First-principles data

MgPd2In3 [No. 63] | DFT-r2SCAN | volume: 21 Å³ per atom
Ti6AuIn [No. 200] | r2SCAN+DMFT at 600 K with a fixed double counting, paramagnetic | paramagnet's gap by DMFT: 0.0 eV | mass enhancement by DMFT: 1.21 | electronic heat capacity coefficient γ by DMFT, per formula unit: 26.3 mJ/(mol K²) | instantaneous local moment by DMFT: 1.631 μB | lasting local moment by DMFT: 0.16 μB
Li2SnN2 [P-3m1] | DFT-r2SCAN | mean Bader charge (Li): 0.86 e | mean Bader charge (Sn): 2.05 e | mean Bader charge (N): -1.89 e
Ba4BiO6 [No. 167], +2.4% (10-10) biaxial strain | DFT-HSE06 | computed band gap: 0.0 eV
CsRbLi4BiSb [Pmm2], at 8 GPa | PBEsol+D3 (remark: without LO-TO splitting) | top optical phonon: 479 cm⁻¹
Ga4As3F3 [No. 8] | DFT-r2SCAN | mean electron mass: 0.11 electron masses
C17H22B10 [No. 2], at a pressure of 4 GPa | HSE06+D3(BJ) (remark: doubtful) | hole mass (harmonic mean over directions): 2.436 m_e
B20 cobalt monosilicide | DFT-PBE | isotropic shear modulus: 116 GPa | isotropic Young's modulus: 296 GPa | isotropic Poisson's ratio: 0.276 | elastic constant C11: 367 GPa | elastic constant C12: 147 GPa | elastic constant C13: 147 GPa [experiment: C11 = 345.3 GPa (single crystal, 300 K), C12 = 133.2 GPa (single crystal, 6.5 K, sound velocities)]